Computed values

* NbMn2 Laves phase: r²SCAN (remark: in its own antiferromagnetic order) magnetic moment per atom 0.0 μ_B/atom
* GdIG (Gd3Fe5O12): r2SCAN+U magnetic moment per atom 0.8 μ_B/atom; vs measured: saturation moment per atom = 0.8 μB (garnet, 0 K)
* tetragonal Sn [P-4m2]: r2SCAN+rVV10 magnetic moment per atom 0.0 μ_B/atom
* tetragonal NdMn2SnSi [I4mm]: r²SCAN (remark: 4f moments left out) magnetic moment per atom 0.0 μ_B/atom
* C10H22Cl2CuN2O8S2 [P-1]: r2SCAN+rVV10 magnetic moment per atom 0.0 μ_B/atom
* tetragonal Cu2CdMnS4 [I-42m]: r²SCAN magnetic moment per atom 0.4 μ_B/atom
* triclinic CuC10N2H6I4Cl2 [P-1]: r2SCAN+rVV10 magnetic moment per atom 0.0 μ_B/atom
* CoS2 [Pa-3]: r²SCAN magnetic moment per atom 0.3 μ_B/atom; vs measured: saturation moment per atom = 0.3 μB (cubic pyrite)